First-principles data

compound & space group & functional & result & measured \\
\hline
half-Heusler lithium magnesium nitride & - & hybrid DFT (HSE06) & theoretical band gap 3.54 eV & LiMgN (alloy, Fm-3m): band gap 3.2 eV (photoacoustic spectroscopy) \\
caustic soda & Amm2 & r2SCAN+rVV10 & formation energy -1.43 eV/atom & NaOH (rhombic, Cmcm): formation enthalpy -425 kJ/mol (298 K) \\
BaAlSiH & P3m1 & r2SCANh & volume 21.1 Å³/atom & - \\
iron orthovanadate & F-43m & PBE+U & largest atomic moment 3.68 μB; magnetisation 0.00 T; lead of parallel spins over the best other order -25 meV per magnetic atom & FeVO4 (P-1): ordered moment 4.51 μB (for Fe, the largest of three sites, along the ellipse's major axis, at 2 K, by neutron diffraction) \\